Calculated properties

Crystal  Space group  System  Theory  Remark  Result  measured
Al1 Ga5 In2  Fmmm  -  PBE+D3  -  density of states N(E) averaged over approximately E_F ± 0.4 eV 0.418 states/eV per atom  -
In1 Pt3  Pm-3m  on the lattice of Ag3In  revPBE  -  density of states N(E) averaged over approximately E_F ± 0.2 eV 0.975 states/eV per atom; ⟨v_F⟩ 3.167 10⁵ m/s  -
Ag1 Ga1 Ru1 Ti1  I-4m2  on the lattice of TiRuAgAl  PBEsol  -  bulk modulus 172 GPa  -
Ac1 La1 Te1  I4/mmm  -  isotropic Eliashberg theory in PBEsol  -  superconducting transition temperature from isotropic Eliashberg theory 3.6 K  -
Ba1 Ni1 Sn3  I4mm  -  r2SCAN  -  volumetric mass density 7.16 g cm⁻³; E_compound − E_competing phases 10 meV per atom; cohesive energy per atom 3.79 eV/atom; N(E_F) 0.38 per eV per atom  -
1T-SnSe2  P-3m1  isolated sheet, 1 layer  PBE+D3  -  cleavage energy 0.32 J m-2  -
Cl5 N1 Si2  P-1  -  r²SCAN+D4  -  volumetric mass density 2.00 g cm⁻³; E_compound − E_competing phases 29 meV per atom  -
Pt3Ga  I4/mcm  -  LAK  doubtful: it includes the strain energy of another functional's geometry  E_f -0.45 eV/atom  Pt3Ga (Pm-3m): formation enthalpy -165 kJ/mol (powder, direct synthesis calorimetry at 1373 K)
LuCr2VS6  R-3  -  r²SCAN+rVV10  -  volume 19.0 Å³ per atom  -
Ag1 Li1  P4/nmm  2 + 2 superlattice  PBEsol  -  volume 16.1 Å³ per atom  Ag1 Li1 (Pm-3m): volume 15.90 Å³/atom (diffraction)
rock-salt NaCl  -  -  HSE06@PBE  -  computed energy gap 6.50 eV  band gap 8.5 eV (rock-salt, approximate)
zinc-blende CdTe  -  -  PET-OMAD-S (machine-learned potential)  -  bulk modulus 41 GPa  bulk modulus 42.4 GPa (zincblende)
rodolicoite (FePO4)  -  -  r²SCAN+U  -  largest site-resolved magnetic moment 3.86 Bohr magnetons; volume magnetization μ_0M 0.00 T; ferromagnetic stabilization energy relative to the lowest competing magnetic order -16 meV per magnetic atom  FePO4 (Pnma): ordered moment 4.15 μB (for Fe, at 2 K, by neutron diffraction, on a powder)
Au1 Br2 Cs1 I1  I4/mmm  -  r²SCAN+rVV10  or more  maximum directional electron effective mass 50 m0  -
Fe2 Mn3 Se6  C222  -  r2SCAN  -  largest site-resolved magnetic moment 4.11 Bohr magnetons; volume magnetization μ_0M 0.22 T; ferromagnetic stabilization energy relative to the lowest competing magnetic order -310 meV per magnetic atom  -
C1 Ge1  R-3m  -  HSEsol  -  computed minimum direct band gap 2.568 eV  -